Simulation summary

Be2GeSiAs4 [I-4, tetragonal]; r²SCAN; wavenumber of the most intense infrared band 517 cm-1; infrared intensity IIR of the strongest IR-active phonon 559 km/mol; IR intensity summed over all modes 1515 km/mol; highest polar LO phonon frequency 552 cm-1
Mg2CdZn2Se5 [Imm2]; r2SCAN+rVV10; volume 25.0 Å³ per atom
MgLu2SiO6 [R-3, rhombohedral]; r²SCAN; volume 10.1 Å³ per atom
CuSbTe2 [Pnma]; r2SCAN+rVV10; E_hull 22 meV atom⁻¹; cohesive energy (E_coh) 3.07 eV atom⁻¹; density 6.40 g/cm^3; formation energy with SOC -0.075 eV atom⁻¹
Bi3SbTeSe3S4 [Cm, monoclinic]; HSE; computed Eg (direct) 1.18 eV
CaFe(CO3)2 [P-1]; r2SCAN+U; volume 11.0 Å³ per atom
argyrodite Ag7PSe6; r²SCAN; E_hull 0.0 meV atom⁻¹; cohesive energy (E_coh) 2.93 eV atom⁻¹; density 6.59 g/cm^3
bilayer with WS2 on top of MoSe2; r2SCAN+rVV10 with HSE06 band edges; conduction band step from the bottom layer to the top layer 0.0252 eV
RuRhPdPt intermetallic [P4mm, tetragonal]; r²SCAN; shear modulus G 125 GPa; Young's modulus 323 GPa; Poisson's coefficient ν 0.29; density 14.6 g/cm^3; bulk modulus 259 GPa; universal anisotropy index A^U 0.21
PtInGa2 intermetallic [Cmcm, orthorhombic]; r²SCAN; Pt 5d projected DOS at the Fermi level (states/eV per Pt atom) 0.14; In 5s projected DOS at the Fermi level (states/eV per In atom) 0.078; In 5p projected DOS at the Fermi level (states/eV per In atom) 0.14; Ga 4s projected DOS at the Fermi level (states/eV per Ga atom) 0.045; Ga 4p projected DOS at the Fermi level (states/eV per Ga atom) 0.24
CsRbBi [R3m]; r2SCAN+rVV10; E_hull 23 meV atom⁻¹; cohesive energy (E_coh) 1.89 eV atom⁻¹; density 4.76 g/cm^3; formation energy with SOC -0.507 eV atom⁻¹
calcium ruthenium carbide CaRuC [P4/nmm, tetragonal]; GGA-PBEsol; electronic DOS in a window of about ±0.4 eV centered on the Fermi energy 0.465 states/eV per atom; GH 39.14 GPa; E_VRH 95.76 GPa; C13 17.23 GPa; C33 64.91 GPa; C44 16.32 GPa
HfRh3Zn2 intermetallic [P-3m1, trigonal]; r²SCAN; absorption cross section per unit volume of a small sphere in water from 400 to 700 nm 14 μm²/μm³; absorption cross section per unit volume of a small sphere in water from 700 to 1350 nm 5.0 μm²/μm³
Cu2HgGeTe2Se2 [Fmm2, orthorhombic]; r2SCAN+rVV10; size of the Ge NMR quadrupolar coupling CQ 6.29 MHz; highest pure quadrupole resonance frequency of germanium 1.02 MHz; principal EFG component Vzz at the Te site 40.0 ×10²¹ V/m²; ηQ(Te) 0.86; principal EFG component Vzz at the Se site 25.9 ×10²¹ V/m²; ηQ(Se) 0.23
calcium tantalum oxide CaTaO3 [I4/mcm, tetragonal]; GGA-PBEsol; electronic DOS in a window of about ±0.4 eV centered on the Fermi energy 0.301 states/eV per atom
hexagonal Laves phase ScRu2; r²SCAN; hyperbolic window width 0.00 eV; absorptive part ε2 of the interband dielectric function averaged from 800 to 2500 nm 54
YSc2MgZn4 intermetallic [R-3m, rhombohedral]; r²SCAN; (ρλ)_max (worst transport axis) 17.2 ×10⁻¹⁶ Ω m²
tungsten chromium boride WCr3B4 [Imm2, orthorhombic]; r²SCAN; W 5d projected DOS at the Fermi level (states/eV per W atom) 0.29; Cr 3d projected DOS at the Fermi level (states/eV per Cr atom) 0.69; B 2p projected DOS at the Fermi level (states/eV per B atom) 0.060
Cr(BF4)F [C2/c]; r2SCAN+U; net magnetization 0.57 Bohr magnetons per atom
indium gallium aluminum antimonide InGaAl4Sb6 [P3m1, trigonal]; r²SCAN; volume 30.3 Å³ per atom
AsP5 [Cm, monoclinic]; r2SCAN+rVV10 with HSE06 band edges; p-type pinning level above the valence band edge -1.12 eV; n-type Fermi-level limit below the conduction band edge -0.56 eV
strontium bismuth oxide Sr4Bi2O9 [P2_1/c, monoclinic], missing oxygen atom, on the 4e position, fractional coordinates 0.09, 0.21, 0.55; DD-RSH-CAM (remark: further charges may be stable); (+2/0) charge transition level above the VBM 2.38 eV; (+2/0) charge transition level below the CBM 1.00 eV
rhombohedral BaBiO3 [R-3, rhombohedral]; r2SCAN+rVV10; volume 16.4 Å³ per atom [lab value: volume 16.58 Å³/atom (diffraction)]
Hf2N2Se [P63/mmc]; r²SCAN; shear modulus G 77.9 GPa; Young's modulus 203 GPa; Poisson's coefficient ν 0.30; density 10.3 g/cm^3; bulk modulus 169 GPa; universal anisotropy index A^U 0.13
TiRh5 intermetallic [Cmmm, orthorhombic]; r²SCAN; E_form -0.44 eV atom⁻¹
Ag3Au5 intermetallic [P-1, triclinic]; r²SCAN; volume 17.5 Å³ per atom
CaPdTe [P63/mmc], at 300 K; r²SCAN; phonon frequency below which 50% of the heat is carried for a grain size of 100 nm 43 cm-1; phonon frequency below which 90% of the heat is carried for a grain size of 100 nm 132 cm-1
Ba3Au2Al7 intermetallic [R-3m, rhombohedral]; r²SCAN; number of electrons in occupied 5p states per Ba atom 5.9; barycentre of the filled part of the Ba 5p band referenced to the Fermi energy -13.45 eV; number of electrons in occupied 5d states per Au atom 9.6; barycentre of the filled part of the Au 5d band referenced to the Fermi energy -5.27 eV; number of electrons in occupied 3p states per Al atom 2.5; barycentre of the filled part of the Al 3p band referenced to the Fermi energy -2.62 eV
MgTi8S16 [P-3m1]; r2SCAN+rVV10; unscreened Drude plasma frequency ħω_p 2.19 eV; minimum unscreened plasma energy over polarizations 0.64 eV; position of the lowest plasmon resonance 0.67 eV; width of the transparent window on the high-energy side of the plasmon 0.11 eV; solar absorptivity of the opaque material 65 %; fraction of daylight transmitted by a 10-nm-thick film 39 %
Al3BC3 [P6_3cm, hexagonal], at T = 600 K; r²SCAN; lattice thermal conductivity 20 W/(m·K); κL (isotopically pure) 20 W/(m·K); κL at 100 nm grain size 10 W/(m·K); lattice thermal diffusivity αL 6.3 mm²/s; CV 3.10 MJ/(m³ K); heat-capacity-weighted anharmonic linewidth (% of frequency) 2.0
thallium tantalum fluoride TlTaF6 [P2/c, monoclinic]; r2SCANh; E_form -3.23 eV atom⁻¹
double perovskite LiNd2IrO6; r²SCAN; principal EFG component Vzz at the Li site 0.087 ×10²¹ V/m²; ηQ(Li) 0.82; size of the Li NMR quadrupolar coupling CQ 0.084 MHz; highest pure quadrupole resonance frequency of lithium 0.047 MHz